DFT results

* hexagonal Hf3PdCoPtAl3 (P-6): PET-OMat-S (machine-learned potential) (remark: without LO-TO splitting) highest optical phonon frequency at Γ 333 cm-1
* MgSe(100) on SiGe(110), coincidence cell 2: r2SCAN+rVV10 W_sep 0.475 J m-2, shortest interatomic distance across the interface 2.43 Å, interface dipole barrier -1.26 eV
* amorphous Sn8Se92: r2SCAN+rVV10 (remark: a learned potential made the glass) mean Born effective charge of selenium -0.24 e, mean Born effective charge of tin 2.81 e
* triclinic Si2TeS (P1), temperature: 900, bands: hse06, carriers: holes, doping: 19: strained cells' stresses (r2SCAN+rVV10) longitudinal elastic constant cl (input to AMSET) 47 GPa
* tetragonal SrPd4Sn2 (P4_2/mnm): r2SCAN meta-GGA imaginary part of the interband dielectric function at 3 eV 8.2, imaginary part of the interband dielectric function at 5 eV 4.7
* monoclinic TlSn2Br6 (C2/m): r2SCAN+rVV10 g(EF) 0.13 per eV per atom
* rhombohedral Ti5C3P2 (R-3m), V_Ti^× center (site 1 of 3), 40-atom host supercell, chemical potentials taken from the elemental phases: HSE06 hybrid DFT (remark: doubtful: it includes the strain energy of another functional's geometry) formation energy 8.14 eV
* trigonal Sr3Ga3SbSi2O14 (P321), calculated at 300 K: r2SCAN meta-GGA 50% thermal conductivity accumulation frequency at 100 nm grain size 68 cm-1, 90% thermal conductivity accumulation frequency at 100 nm grain size 271 cm-1
* monoclinic Cs4HClBr2 (P2/m): DD-RSH-CAM computed Eg (direct) 6.109 eV
* orthorhombic Ba3MgGa (Cmcm): r2SCAN+rVV10 Ba 5p orbital occupancy per atom 6.0, centroid of the occupied Ba 5p PDOS (EF = 0) -14.24 eV, Ga 4s orbital occupancy per atom 1.7, centroid of the occupied Ga 4s PDOS (EF = 0) -5.44 eV, Ga 4p orbital occupancy per atom 3.3, centroid of the occupied Ga 4p PDOS (EF = 0) -0.83 eV
* monoclinic FeRh6B3 (Cm): r2SCAN meta-GGA magnetization M 0.49 μB per atom; vs experiment: FeRh6B3 (alloy, P63mc): saturation moment per atom 0.36 μB (magnetisation measurement)
* In4Se3S (P63mc): r2SCAN+rVV10 cell volume per atom 28.7 Å3/atom
* ScSBr (Pmmn): HSE06 hybrid DFT computed bandgap 3.08 eV
* O'3-NaNiO2: r2SCAN+U+rVV10 bulk elastic modulus 132 GPa; vs experiment: bulk modulus 119.6 GPa (monoclinic Jahn-Teller distorted layered, 290 K, high-pressure neutron powder diffraction)
* tetragonal MgZnSe2 (P-4m2), Er_Zn center, growth conditions giving the lowest defect formation energy: r2SCAN+rVV10 with HSE06 band edges (remark: further charges may be stable) charge-state +1 formation energy (EF at the VB maximum) -0.72 eV, charge-state 0 formation energy (EF at the VB maximum) 2.18 eV, charge-state -1 formation energy (EF at the VB maximum) 5.18 eV
* Na17Ba14CaN6 (P-1): r2SCAN meta-GGA log-log slope of magnetic moment versus volume 1.06, bulk modulus 8.7 GPa
* orthorhombic LaPdAl2(0 0 1) slab (Cmcm), Al-terminated, with LaPd beneath: r2SCAN meta-GGA surface energy σ 1.41 J m-2
* orthorhombic La2Ir (Pnma): r2SCAN meta-GGA imaginary part of the interband dielectric function at 3 eV 16, imaginary part of the interband dielectric function at 5 eV 9.0
* tetragonal LiCa2NpN4 (I4/mmm): r2SCAN meta-GGA average Bader charge of Li 0.89 e, average Bader charge of Ca 1.46 e, average Bader charge of Np 2.37 e, average Bader charge of N -1.54 e
* tetragonal Pd7In(1 0 0) slab (I4/mmm), film 9.8 angstroms in thickness: HSE06 hybrid DFT mean density of states in a window of roughly ±0.2 eV centred on EF 0.692 states/eV per atom
* rhombohedral BaSnS3 (R-3c): vdW-DF-C09 enthalpy of formation -1.33 eV/atom
* cubic CsCaCl3: r2SCAN+rVV10 electron effective mass m* 0.73 m_0
* rhombohedral Sr2CaAg2Al7 (R-3m): r2SCAN meta-GGA elastic tensor component C11 111 GPa, elastic tensor component C12 34.3 GPa, elastic tensor component C13 36.9 GPa, elastic tensor component C33 130 GPa, elastic tensor component C44 41.0 GPa, elastic tensor component C14 -3.2 GPa
* orthorhombic Sr4AuZn3 (Pmm2), under biaxial strain of -3% in the (001) plane: r2SCAN+D4+SOC mean density of states in a window of roughly ±0.2 eV centred on EF 0.717 states/eV per atom
* cubic Ta7Nb9 (Pm-3m): DFT (PBEsol) mean density of states in a window of roughly ±0.4 eV centred on EF 1.391 states/eV per atom
* delafossite CuInO2, C_O center, growth conditions giving the lowest defect formation energy: r2SCAN with HSE06 band edges charge-state -2 formation energy (EF at the VB maximum) 9.73 eV
* monoclinic Sr2Rh3Sb2 (C2/m): r2SCAN meta-GGA mean interband ε″ (800–2500 nm) 24
* triclinic Ag10Si4O13 (P-1), As_Si center, 2i site at (0.07, 0.97, 0.25), in equilibrium with the host's decomposition products: r2SCAN with HSE06 band edges charge-state +1 formation energy (EF at the VB maximum) -0.42 eV, charge-state 0 formation energy (EF at the VB maximum) 1.16 eV, charge-state -1 formation energy (EF at the VB maximum) 3.03 eV
* N in place of Ge or Si at the interface of Si0.5Ge0.5 on Ge(001), 1.55×10¹⁴ per cm²: HSE06 hybrid DFT (remark: another sort of site lies lower; the alloy is an ordered stand-in) energy of the substitutional solute deep inside the Ge region, relative to the primary interface site 0.50 eV, E(interstitial at interface) − E(main interface site) -0.96 eV, energy at the Si site in the second atomic layer of Si0.5Ge0.5 relative to the main interface site 0.00 eV
* monoclinic Mn3Ga2O8 (C2/m), start: r²SCAN: spin-polarised G₀W₀@r2SCAN (with PBEsol+U's spin-orbit coupling added) r2SCAN+G0W0 band gap with SOC 2.69 eV, conduction band edge spin splitting (r2SCAN+G0W0 with SOC) 0.00 eV, r2SCAN+G0W0+SOC separation between the conduction band edge and the lowest unoccupied d state 0.00 eV
* tetragonal LaZn9Al2 (I4_1/amd): r2SCAN meta-GGA unscreened free-electron (Drude) plasma energy 3.75 eV, unscreened plasma energy (minimum over polarisation directions) 3.39 eV, lowest volume plasmon energy Ep 12.99 eV, plasmonic figure of merit −ε′/ε″ at 633 nm 0.42, opaque-surface solar absorptance α_sol 28 %, daylight transmittance of a 10 nm film 11 %
* tetragonal CrO(PO4) (P4/n): HSE06 hybrid DFT largest magnitude of the magnetisation integrated over one Cr-centred atomic sphere 0.85 μ_B, largest magnitude of the magnetisation integrated over one O-centred atomic sphere 0.20 μ_B